DFT results

r2SCAN+rVV10 gives orthorhombic BiZr4Te3 (Pmmn) a total magnetic moment per atom of 0.00 μB/atom.
PBEsol+DMFT at 600 K gives rock-salt MnO (double counting: following, bands: pbesol, kelvin: 600) a share of the density of states projected onto magnetic ions at the poorer gap edge in dynamical mean-field theory (0 if there is no gap or a wide band sets it) of 0.00 %.
r2SCAN+rVV10 gives CsMnPuS3 (Cmcm) a calculated lowest direct bandgap of 0.72 eV.
optB88-vdW gives L12 CrPt3 (Pm-3m) a spin magnetic moment of Cr of 2.77 Bohr magnetons and a spin magnetic moment of Pt of 0.05 Bohr magnetons. When it is measured, the ordered moment is 2.88 μB (for Cr, polarized neutron diffraction) and the ordered moment is 0.27 μB (Cu3Au type, for Pt, ordered state).
r2SCAN predicts that monoclinic Ba2LaHfO6 (C2/m) has an average volume per atom of 16.7 Å^3/atom.
r2SCAN + SOC predicts that tetragonal ordered CdSe0.5S0.5 (P-4m2) has an undoped Seebeck coefficient at 900 K of -480 uV/K.
r2SCAN predicts that YScPdPt (F-43m) has a Pt 5d PDOS per atom integrated over occupied states of 9.0 and an occupied Pt 5d band centre relative to EF of -3.73 eV.
r2SCAN gives tetragonal Na2LiInI4 (I4/mmm) a conduction-band effective mass of 0.26 m₀.
r2SCAN predicts that orthorhombic Sr3Rh2Ga9 (Immm) has an average volume per atom of 20.3 Å^3/atom.
SCAN gives La3NiAl5 (P-62m) a calculated band gap of 0.00 eV.
PET-OMat-S (machine-learned potential) gives Co2PtNi (I4/mmm) (-1% biaxial strain in the (100) plane) an average volume per atom of 12.0 Å^3/atom.
r2SCAN gives tetragonal MnCoSi2 (P4/mmm) a magnetic ordering (Curie) temperature of 63 K, a TMF of 116 K, a TCW of 116 K and a magnon energy bandwidth of 286 meV.
HSE06 + SOC predicts that monoclinic Ag2CdSiTe3Se (Cm) has an intrinsic carrier conc. (T = 600 K) of 6.7e+14 cm^-3 and an intrinsic carrier conc. (T = 900 K) of 4.4e+16 cm^-3.
r2SCAN gives hexagonal GaSbO2 (P6_3/mmc) a total magnetic moment per atom of 0.00 μB/atom.
r2SCAN predicts that K2Li2ZrTe4 (C222) has a conduction-band effective mass of 1.06 m₀.
r2SCAN predicts that the (-211) facet of triclinic Sc2Zr2Ta7C9 (P-1) has a vacuum work function of 3.59 eV.